Simulation summary

According to DFT (r2SCAN), tetragonal Co2MoAl (P4/mmm) has an elastic constant (C11) of 301 GPa, an elastic constant (C12) of 45.8 GPa, an elastic constant (C13) of 142 GPa, an elastic constant (C33) of 295 GPa, an elastic constant (C44) of 174 GPa and an elastic constant (C66) of 115 GPa. At the r2SCAN+rVV10 level, trigonal KNaSnBr6 (P-31c) shows a theoretical least direct gap of 2.45 eV and a theoretical band gap with spin-orbit coupling of 2.36 eV. At the optB88-vdW level, trigonal KIrSe2 (P-3m1) shows an elastic Debye temperature of 246.2 K. At the r2SCAN+rVV10 with HSE06 band edges level, the hydrogen interstitial (H(i)) in tetragonal K4Ru2OCl10 (potassium μ-oxo-bis(pentachlororuthenate(IV))) (I4/mmm) (at the chemical potential limit most favorable to the defect) (remark: further charges may be stable) shows a formation energy with Fermi level in mid gap of 0.11 eV. At the r2SCAN+D4 level, ThOHBr (R-3m) shows a hole mass (harmonic mean over directions) of 0.855 m_e. At the r2SCAN+rVV10 level, orthorhombic PaS2Cl (Cmcm) shows an electron mass within layers of 4.9 m_e, an electron density of states mass of 16 m_e, an effective density of conduction states at 300 K of 1.6e+21 per cm³, a distance to the next conduction band of 0.00 eV, a hole mass of 0.41 m_e and a hole mass within layers of 0.29 m_e. At the r2SCAN+rVV10 with HSE06 band edges level, an iron-on-zinc substitution (Fe(Zn)) in tetragonal Zn3BeTe4 (I-42m) (Wyckoff site 2a, (x, y, z) = (0, 0, 0), atomic chemical potentials minimizing the defect formation energy) shows a formation energy with Fermi level in mid gap of 0.41 eV. According to DFT (r2SCAN), hexagonal Hf3Ir2CuAl3 (P-62m) has an electrons per atom (filled shells, Al 3p) of 2.4 and a band centre from the Fermi level (filled shells, Al 3p) of -3.50 eV. Experiment gives the interface of GaN with SiC a valence band offset of 0.48 eV (in size, (0001) face, type II, capacitance-voltage). Experiment gives the interface of SiC with GaN a conduction band offset of 0.62 eV (in size, on 6H-SiC, type-II). According to r2SCAN+rVV10 with dielectric-dependent hybrid r2SCAN band edges, hexagonal GaN (10-10) on SiC (111)B [F-43m] (remark: this method missed its lab check) has a valence offset (film less substrate) of -1.02 eV and a conduction offset (film less substrate) of 0.08 eV. At the r2SCAN+SOC level, holes in MgHg2Cd2Te5 (I-4m2) (remark: The undoped crystal's own electrons and holes change the coefficient by 10 μV/K or more up to 10¹⁸ per cm³ at 600 K and up to 10¹⁹ at 900 K, and the second set's often at heavier doping and lower temperature too. Those values, of which some even have their sign reversed, hang on the gap, and on giving electrons and holes the same relaxation time. r2SCAN usually makes a gap too narrow. HSE06 gives these bands a gap of 0.77 eV) shows a highest power factor over relaxation time (300 K) of 4.7 ×10¹⁰ W/(m K² s), a highest power factor over relaxation time (600 K) of 12 ×10¹⁰ W/(m K² s) and a highest power factor over relaxation time (900 K) of 20 ×10¹⁰ W/(m K² s). At the DFT (r2SCAN) level, orthorhombic Zr4TiTaN6 (Amm2) (+1% isotropic strain within the (100) plane) shows a density of states within about 0.4 eV of the Fermi level of 0.322 states/eV per atom, an energy relative to the unstrained cell of 3.981 meV/atom and a mean in-plane stress, positive in tension of 5.803 GPa. According to r2SCAN+SOC, holes in GaAlTe2 (P-6m2) (remark: The undoped crystal's own electrons and holes change the coefficient by 10 μV/K or more up to 10¹⁸ per cm³ at 900 K, and the second set's often at heavier doping and lower temperature too. Those values hang on the gap, and on giving electrons and holes the same relaxation time. r2SCAN usually makes a gap too narrow. HSE06 gives these bands a gap of 1.10 eV) has a Seebeck coefficient at 900 K (doping 1e+18 per cm³) of 314 μV/K, a Seebeck coefficient at 900 K (doping 1e+19 per cm³) of 331 μV/K and a Seebeck coefficient at 900 K (doping 1e+20 per cm³) of 150 μV/K. At the GW (G0W0 from r2SCAN) level, tetragonal SrMgO2 (P4/nmm) (at the lattice parameters of BaMgO2) shows a theoretical smallest direct gap of 4.934 eV. According to r2SCAN+rVV10, P63/mmc Tl(0001) on Pnma SnS(100) has a shortest distance across of 3.32 Å and an interface dipole of -0.05 eV. According to DFT (r2SCAN), trigonal Ti6Ta2Mo (P-3) has a mean Bader charge (Ti) of 0.83 e, a mean Bader charge (Ta) of -1.64 e and a mean Bader charge (Mo) of -1.69 e. In experiments on AcBr3 (P63/m), the volume is 33.06 Å³/atom (diffraction). According to r2SCAN+rVV10, hexagonal AcBr3 (actinium tribromide) (P63/m) has a volume of 33.3 Å³/atom.